Computed values

r2SCAN+SOC predicts that Rh2Pt6Cu (C2/m) has a magnetic anisotropy constant of 2.64 MJ/m³, a magnetic anisotropy energy of 1.1 meV per magnetic atom, a magnetic anisotropy field of 24 T, a magnetic hardness parameter of 6.50, a bound on the energy product of 16 kJ/m³ and a spin magnetisation of 0.28 T.
r2SCAN+SOC predicts that Fe3Co2 (I4/mmm) has a magnetic anisotropy constant of -0.024 MJ/m³ and a spin magnetisation of 2.49 T. When Fe3Co2 (Im-3m) is measured, the saturation magnetisation is 2.45 T (film, electrodeposited with 3 g/L reducer additive, unannealed, under 0.8% boron, VSM). When Fe0.6Co0.4 (alloy) is measured, the magnetic anisotropy constant is 0.0045 MJ/m³ (293 K, K1; composition in %).
r2SCAN+SOC predicts that Mn3SiN (Cmcm) has a magnetic anisotropy constant of 0.86 MJ/m³ and a magnetic anisotropy energy of 0.10 meV per magnetic atom.
r2SCAN+SOC gives Fe3Co3Si2 (Pmmm) a magnetic anisotropy constant of 0.16 MJ/m³, a magnetic anisotropy energy of 0.014 meV per magnetic atom, a magnetic anisotropy field of 0.27 T, a magnetic hardness parameter of 0.30, a bound on the energy product of 259 kJ/m³ and a spin magnetisation of 1.47 T. Experimentally, Fe1.5Co1.5Si (alloy, Fm-3m) has a saturation moment per atom of 1.405 μB (1.8 K, SQUID magnetometry).
r2SCAN+SOC gives RuPt6Zn (P4/mmm) a magnetic anisotropy constant of -3.68 MJ/m³, a magnetic anisotropy energy of -2.8 meV per magnetic atom and a spin magnetisation of 0.35 T.
r2SCAN+SOC predicts that CoNiRh4Ga2 (P4/mmm) has a magnetic anisotropy constant of 0.17 MJ/m³, a magnetic anisotropy energy of 0.054 meV per magnetic atom, a magnetic anisotropy field of 0.74 T, a magnetic hardness parameter of 0.81, a bound on the energy product of 63 kJ/m³ and a spin magnetisation of 0.56 T.
r2SCAN+SOC predicts that Na3LaMn3O3(AsO4)3 (P63/m) has a magnetic anisotropy constant of -0.18 MJ/m³, a magnetic anisotropy energy of -0.12 meV per magnetic atom and a spin magnetisation of 0.42 T.
r2SCAN+SOC gives NaMnZr2F11 (C2/m) a magnetic anisotropy constant of 0.014 MJ/m³ and a magnetic anisotropy energy of 0.019 meV per magnetic atom.
r2SCAN+SOC gives 1T-LiTiS2 (P-3m1) a magnetic anisotropy constant of -0.037 MJ/m³, a magnetic anisotropy energy of -0.015 meV per magnetic atom and a spin magnetisation of 0.16 T.
r2SCAN+SOC gives MnAuZn (I4mm) a magnetic anisotropy constant of -4.31 MJ/m³, a magnetic anisotropy energy of -1.3 meV per magnetic atom and a spin magnetisation of 1.08 T.
r2SCAN+SOC gives Ta2CoP (P21/m) a magnetic anisotropy constant of 0.30 MJ/m³, a magnetic anisotropy energy of 0.11 meV per magnetic atom and a spin magnetisation of 0.09 T.